Q: What does DFT-r2SCAN give for FO₂Sb (space group Cc)?
A: The average volume per atom is 13 A^3/atom.

Task: estimate the DFT-r2SCAN result for Bi₂CdO₆ (space group P321).
Answer: average volume per atom 14 A^3/atom
Experiment gives it a volume of 13.93 Å³/atom (diffraction).

Q: What does TM give for HfLiNi₄ (space group F4̄3m)?
A: The average volume per atom is 12 A^3/atom.

Task: estimate the DFT-PBEsol result for wurtzite BN (+2.4% axial strain in the [11̄00] direction).
Answer: average volume per atom 6 A^3/atom
When unstrained BN (F-43m) is measured, the volume is 5.91 Å³/atom (diffraction).

Task: estimate the OFR2 result for rock-salt CaTe (space group Fm3̄m) ((110) biaxial strain, ε = +1.5%).
Answer: average volume per atom 32 A^3/atom
When unstrained CaTe (Fm-3m) is measured, the volume is 31.93 Å³/atom (diffraction).

Q: What does Stillinger-Weber (force field) give for Cd₅Se₆Zn (space group P31m)?
A: The average volume per atom is 27 A^3/atom.

Q: What does DFT-r2SCAN give for BeCu₂S₂Se₂Si (space group Amm2) (superlattice, 3/3 stacking)?
A: The average volume per atom is 18 A^3/atom.

Q: What does r²SCAN+rVV10 give for GaGe₈LiS₁₂Se₁₆Zn₁₀ (space group C2)?
A: The average volume per atom is 23 A^3/atom.